Computed values

## tetragonal LaNi₂Si₂N (space group P4/mmm)
MACE-MPA-0 (machine-learned potential) results
volume: 14.1 Å³/atom

## trigonal YCr(PO₄)₂ (space group P3̄m1)
r2SCAN+U results
volume: 11.9 Å³/atom

## brookite TiO₂ (space group Pbca), -1.5% biaxial strain parallel to (001)
r2SCAN results
volume: 10.6 Å³/atom
expt.: unstrained TiO2 (Pbca): volume = 10.72 Å³/atom (diffraction)

## monoclinic Hf₃TiRu₂Pt₂Sb₄ (space group C2)
r2SCAN results
volume: 20.6 Å³/atom

## Sc3Co8Sn (space group P3m1)
r2SCAN results
volume: 13.8 Å³/atom

## trigonal BaSrCo₄O₈ (space group P3̄1m)
r2SCAN results
remark: not the ground state
volume: 14.6 Å³/atom

## LiNbO3-type ZnTiO₃, -1.5% biaxial strain parallel to (0001)
MACE-MPA-0 (machine-learned potential) results
volume: 10.5 Å³/atom

## cubic Zr₃Al₂O (space group P4₁32)
r2SCAN results
volume: 16.7 Å³/atom